Simulation summary

| compound | symmetry | system | method | calculated band gap [eV] | experiment |
|---|---|---|---|---|---|
| InNbO4 | P2/c | start: r²SCAN | GW (G0W0@r²SCAN) | 5.03 | - |
| Ba2TiO4 | Ama2 | - | DFT-HSE06 | 5.40 | - |
| RbAuSe2 | P4/mbm | - | r²SCAN+rVV10 | 1.10 | - |
| V6ON | R-3 | nonmagnetic calculation | DFT-r2SCAN | 0.00 | - |
| CdZn4SSe4 | Imm2 | - | HSEsol | 2.17 | - |
| Li2PdI4 | I4/m | - | DFT-HSE06 | 2.21 | - |
| gamma-CuI | F-43m | - | DD-r²SCANH with spin-orbit coupling | 2.91 | band gap = 3.12 eV (γ, cubic, direct, at low temperature) |
| rock-salt ScSb | Fm-3m | - | MS2 | 0.00 | - |
| β-Si3N4 | - | biaxially strained by +0.75% in the (0001) plane | DFT-PBEsol | 4.31 | unstrained Si3N4 (amorphous): band gap = 5.0 eV (approximate value) |
| Pb2InCl5 | Amm2 | - | HSEsol | 2.53 | - |
| α-LiFeO2-type LiInO2 | - | biaxially strained by -1% in the (001) plane | HSE06@PBE | 3.29 | LiInO2 (I41/amd): optical gap = 4.0 eV (from a Tauc plot, at an unstated temperature, by diffuse reflectance, on a powder) |
| CsCl-type CsI | Pm-3m | - | DFT-PBEsol | 3.82 | band gap = 6.2 eV |
| NaIn2AlF6 | Fm-3m | - | DFT-HSE06 | 4.08 | - |
| LaYAl2O6 | R32 | biaxially strained by -2.4% in the (0001) plane | DFT-r2SCAN | 5.02 | - |
| CsCuZrS3 | Cmcm | - | DFT-HSE06 | 1.52 | band gap = 1.42 eV (diffuse reflectance) |
| TaBO4 | I41/a | - | DFT-HSE06 | 4.75 | - |
| VO(AsO4) | P4/n | - | DFT-HSE06 | 3.70 | - |
| Li3ClF6 | Cm | - | DFT-HSE06 | 5.78 | - |
| MgCdZnS3 | P3m1 | - | PBE+D3(BJ) | 1.78 | - |
| InAlSe3 | R3m | - | DFT-r2SCAN | 1.50 | - |
| NaHF2 | R-3m | at a pressure of 2 GPa | GW (G0W0@PBEsol) | 11.80 | - |
| Cs2PbVI6 | P21/c | - | DFT-PBE | 0.74 | - |
| ReNbS2Te2 | - | freestanding sheet | PW91 | 0.79 | - |
| ZnIn2Te4 | I-42m | - | DFT-r2SCAN | 1.09 | ZnIn2Te4 (I-4): band gap = 1.4 eV (indirect, photoconductivity) |